First-principles data

According to MACE-MPA-0 (machine-learned potential), ScTiN2 in P4/nmm (2 + 2 superlattice) has a volume of 10 Å³/atom.
At the DFT-PBEsol level, YGa2 in P6/mmm (-1.5% biaxial strain in the (11-20) plane) shows a volume of 20 Å³/atom. Experimentally, unstrained YGa2 (P6/mmm) has a volume of 21.05 Å³/atom (diffraction).
According to DFT-r2SCAN, L21 Ni2FeAl has a volume of 12 Å³/atom.
According to DFT-PBEsol, ordered CdSe0.2Te0.8 in R3m (-3.6% biaxial strain in the (0001) plane) has a volume of 32 Å³/atom.
At the PET-OMAD-S (machine-learned potential) level, Y3Mg2Tl in P-3m1 shows a volume of 26 Å³/atom.
According to DFT-r2SCAN, Yb3InF in Pm-3m has a volume of 23 Å³/atom.
According to DFT-r2SCAN, tetragonal rutile SnO2 (-1% biaxial strain in the (001) plane) has a volume of 12 Å³/atom. Measurements on unstrained SnO2 (P42/mnm) find a volume of 11.92 Å³/atom (diffraction).
According to DFT-PBEsol, RuMo in R-3m has a volume of 14 Å³/atom.
According to DFT-r2SCAN, Hf4CN2 in I4/mmm has a volume of 14 Å³/atom.
At the DFT-PBE level, chalcopyrite AgGaS2 in I-42d shows a volume of 22 Å³/atom. Measurements on it find a volume of 21.30 Å³/atom (diffraction).
At the r2SCAN+rVV10 level, ReIrSi2 in P2_1 shows a volume of 14 Å³/atom.
At the DFT-r2SCAN level, ordered LaAs0.25P0.75 in R-3m shows a volume of 28 Å³/atom.
At the DFT-PBEsol level, TlYSe2 in R-3m shows a volume of 28 Å³/atom.
At the r2SCAN+rVV10 level, Ba5Sb4 in Cmce shows a volume of 41 Å³/atom.
At the PBE+D3 level, rock-salt NaF in Fm-3m (+2% uniaxial strain along [111]) shows a volume of 13 Å³/atom. As measured, unstrained NaF (Fm-3m) has a volume of 12.44 Å³/atom (303 K, diffraction).
According to PET-OMat-S (machine-learned potential), rock-salt YAs in Fm-3m (-4.5% biaxial strain in the (001) plane) has a volume of 23 Å³/atom. Experimentally, unstrained YAs (Fm-3m) has a volume of 24.21 Å³/atom (diffraction).
According to DFT-PBE, ZrTi3Si4 in Pm (-3% biaxial strain in the (001) plane) has a volume of 15 Å³/atom.
At the DFT-r2SCAN level, TlNi2S2 in I4/mmm shows a volume of 18 Å³/atom. Experiment gives TlNi2S2 (I4/mmm) a volume of 18.36 Å³/atom (diffraction).
At the DFT-r2SCAN level, L21 Rh2HfAl shows a volume of 15 Å³/atom.
According to optB88-vdW, TaTiMo in P3m1 has a volume of 17 Å³/atom.
At the DFT (LDA) level, Ba2IrPtBr in P-6m2 shows a volume of 29 Å³/atom.
According to DFT-r2SCAN, orthorhombic HCl has a volume of 20 Å³/atom. In experiments on it, the volume is 19.77 Å³/atom (diffraction).
At the r2SCAN+U level, rhombohedral BiFeO3 in R3c shows a volume of 13 Å³/atom. Experiment gives BiFeO3 (R3c) a volume of 12.46 Å³/atom (298 K, diffraction).
At the DFT-PBEsol level, GaBAs2 in P-4m2 shows a volume of 18 Å³/atom.